DFT results

* tetragonal CdHgTe<sub>2</sub> (cadmium mercury telluride) (P4/mmm, No. 123), superlattice with 1/1 periodicity: PBEsol+SOC N(E) within ~0.4 eV of E<sub>F</sub> 0.472 states/eV per atom
* cubic LaSc<sub>3</sub>S<sub>4</sub> (lanthanum scandium sulfide) (Pm-3m, No. 221): r²SCAN-L N(E) within ~0.4 eV of E<sub>F</sub> 0.660 states/eV per atom, energy of mixing ΔE<sub>mix</sub> (reference states: ScS and LaS, both in space group Fm-3m) 158.3 meV per atom
* TiTa2V3C3 (P3m1), N substituting for C (site 2 of 3), 8.33% N: HSE06 hybrid DFT (remark: doubtful: differences from other cells or methods may come from unequal k-meshes, smearings or other settings) N(E) within ~0.4 eV of E<sub>F</sub> 0.337 states/eV per atom
* monoclinic Pd<sub>8</sub>Au<sub>3</sub> intermetallic (C2/m, No. 12), Ag incorporated on the Au sublattice (Ag<sub>Au</sub>) (next to 12 Pd), 1 out of 9: r2SCAN meta-GGA N(E) within ~0.4 eV of E<sub>F</sub> 1.341 states/eV per atom
* tetragonal Fe<sub>2</sub>GaSi (iron gallium silicide) (P4/mmm, No. 123), Al incorporated on the Fe sublattice (Al<sub>Fe</sub>), 1 out of 16: GGA-PBEsol N(E) within ~0.4 eV of E<sub>F</sub> 0.772 states/eV per atom, maximum local spin moment 0.000 μ_B
* Ag2PdAu9 (C2/m): r2SCAN meta-GGA N(E) within ~0.4 eV of E<sub>F</sub> 0.290 states/eV per atom
* monoclinic Ag<sub>9</sub>PdCu<sub>6</sub> intermetallic (Pm, No. 6), dopants close together: r²SCAN+SOC N(E) within ~0.4 eV of E<sub>F</sub> 0.271 states/eV per atom
* rock-salt HfN (Fm-3m), Pd substituting for Hf, 1 in 16: MS-PBEl N(E) within ~0.4 eV of E<sub>F</sub> 0.283 states/eV per atom
* hexagonal SnPbTe<sub>2</sub> (tin lead telluride) (P-6m2, No. 187), superlattice with 2/2 periodicity: HSE06 hybrid DFT N(E) within ~0.4 eV of E<sub>F</sub> 0.088 states/eV per atom
* CaCuSn (P4/nmm), Ni substituting for Cu, 1 in 8: HSE06 hybrid DFT N(E) within ~0.4 eV of E<sub>F</sub> 0.412 states/eV per atom
* orthorhombic TiVO<sub>4</sub> (titanium vanadium oxide) (Pmc2<sub>1</sub>, No. 26): DFT-LDA N(E) within ~0.4 eV of E<sub>F</sub> 0.268 states/eV per atom, spin polarization around the Fermi energy 70.17 %, maximum local spin moment 0.956 μ_B
* orthorhombic Ti<sub>6</sub>Mn<sub>5</sub>Al intermetallic (Immm, No. 71): GGA-PBEsol N(E) within ~0.4 eV of E<sub>F</sub> 1.043 states/eV per atom
* monoclinic La<sub>6</sub>SbBi<sub>5</sub> (C2/m, No. 12), +1.5% strain along [100], no Poisson relaxation: r2SCAN meta-GGA N(E) within ~0.4 eV of E<sub>F</sub> 0.118 states/eV per atom, E(ε) − E(0) 2.142 meV per atom, tension-positive uniaxial stress 1.272 GPa
* orthorhombic PdAg<sub>2</sub>Se (palladium silver selenide) (Cmcm, No. 63): TPSS N(E) within ~0.4 eV of E<sub>F</sub> 0.176 states/eV per atom
* anticotunnite Mg<sub>2</sub>Si, under 4 GPa pressure: SOGGA N(E) within ~0.4 eV of E<sub>F</sub> 0.227 states/eV per atom
* monoclinic TaHfSe<sub>4</sub> (tantalum hafnium selenide) (P2/m, No. 10): r²SCAN+D3(BJ) N(E) within ~0.4 eV of E<sub>F</sub> 0.366 states/eV per atom, highest Γ-point phonon frequency of the simulation cell 247.3 1/cm
* tetragonal HfTi<sub>2</sub>Ge<sub>2</sub> (hafnium titanium germanide) (P4/mbm, No. 127), neutral interstitial C atom (C<sub>i</sub>), supercell of 30 atoms: GGA-PBEsol N(E) within ~0.4 eV of E<sub>F</sub> 0.631 states/eV per atom
* orthorhombic VMo<sub>2</sub>TaS<sub>8</sub> (vanadium molybdenum tantalum sulfide) (Pmm2, No. 25): rVV10 N(E) within ~0.4 eV of E<sub>F</sub> 0.546 states/eV per atom
* rhombohedral Hf<sub>2</sub>Nb<sub>2</sub>WC<sub>5</sub> (hafnium niobium tungsten carbide) (R3m, No. 160), N incorporated on the C sublattice (N<sub>C</sub>) (next to 3 Hf and 3 W), 1 out of 20: r²SCAN+D3(BJ)-ATM N(E) within ~0.4 eV of E<sub>F</sub> 0.267 states/eV per atom
* HfTiCo2Cu2Al2 (P-4m2), neutral Hf vacancy, 32-atom cell: r2SCAN meta-GGA (remark: doubtful: the cells may be in different spin or electronic states, so their differences needn't come from the stated change) N(E) within ~0.4 eV of E<sub>F</sub> 0.532 states/eV per atom, total magnetization of the cell 2.134 μ_B
* trigonal HfZrTaS<sub>6</sub> (hafnium zirconium tantalum sulfide) (P312, No. 149), neutral interstitial Zr (Zr<sub>i</sub>), supercell of 27 atoms: HSE06+D3(BJ) N(E) within ~0.4 eV of E<sub>F</sub> 0.313 states/eV per atom
* SrAg2CuF8 (I-4): r2SCAN meta-GGA N(E) within ~0.4 eV of E<sub>F</sub> 0.309 states/eV per atom, spin polarization around the Fermi energy 32.96 %, maximum local spin moment 0.682 μ_B
* trigonal Ti<sub>3</sub>Hf<sub>3</sub>Ge<sub>2</sub>Si (P31m, No. 157), neutral Hf on the Ti site (Hf<sub>Ti</sub>), supercell of 27 atoms: mBEEF N(E) within ~0.4 eV of E<sub>F</sub> 0.600 states/eV per atom
* triclinic YNiZn<sub>11</sub> intermetallic (P-1, No. 2), neutral Ni on the Zn site (Ni<sub>Zn</sub>) (next to 10 Zn), supercell of 26 atoms: WC N(E) within ~0.4 eV of E<sub>F</sub> 0.409 states/eV per atom
* trigonal Nb<sub>2</sub>W<sub>2</sub>MoC<sub>5</sub> (niobium tungsten molybdenum carbide) (P3m1, No. 156): WC N(E) within ~0.4 eV of E<sub>F</sub> 0.435 states/eV per atom
* VAu4 (C2/m), +1% biaxial strain in the (100) plane: DFT-LDA N(E) within ~0.4 eV of E<sub>F</sub> 0.799 states/eV per atom, maximum local spin moment 2.109 μ_B [measured: unstrained VAu4 (I4/m): ordered moment 1 μB (for V, pulsed-field magnetization)]
* orthorhombic LaPd<sub>4</sub>Ga intermetallic (Cmmm, No. 65), Sn incorporated on the Ga sublattice (Sn<sub>Ga</sub>), 25% Sn doping: HSE06 hybrid DFT N(E) within ~0.4 eV of E<sub>F</sub> 0.306 states/eV per atom
* tetragonal Pd<sub>2</sub>Ge (palladium germanide) (I4/mmm, No. 139), neutral Pd on the Ge site (Pd<sub>Ge</sub>), supercell of 24 atoms: mBEEF N(E) within ~0.4 eV of E<sub>F</sub> 0.360 states/eV per atom
* rhombohedral Co<sub>3</sub>GaAl<sub>3</sub> intermetallic (R-3m, No. 166), Zn incorporated on the Ga sublattice (Zn<sub>Ga</sub>), 1 out of 4: r2SCAN meta-GGA N(E) within ~0.4 eV of E<sub>F</sub> 0.414 states/eV per atom, spin polarization around the Fermi energy 25.40 %, total magnetization of the cell 3.952 μ_B, maximum local spin moment 0.422 μ_B
* hexagonal Zr<sub>3</sub>Au<sub>3</sub>Cu<sub>2</sub> intermetallic (P-62m, No. 189), Sc incorporated on the Zr sublattice (Sc<sub>Zr</sub>), 1 out of 9: SG4 N(E) within ~0.4 eV of E<sub>F</sub> 0.880 states/eV per atom
* Ba2MgCd3Ge4 (C222): GGA-PBEsol N(E) within ~0.4 eV of E<sub>F</sub> 0.341 states/eV per atom, Voigt–Reuss–Hill shear modulus 27.04 GPa, E<sub>VRH</sub> 69.21 GPa, highest Γ-point phonon frequency of the simulation cell 239.0 1/cm, energy of mixing ΔE<sub>mix</sub> (reference states: BaMg<sub>2</sub>Ge<sub>2</sub> and BaCd<sub>2</sub>Ge<sub>2</sub>, both in space group I4/mmm) -6.635 meV per atom, Poisson's ratio from the Hill-averaged bulk and shear moduli 0.280
* tetragonal CuCd<sub>6</sub>InO<sub>8</sub> (copper cadmium indium oxide) (P-42m, No. 111): HSE06 hybrid DFT N(E) within ~0.4 eV of E<sub>F</sub> 0.127 states/eV per atom, spin polarization around the Fermi energy -48.55 %, maximum local spin moment 0.677 μ_B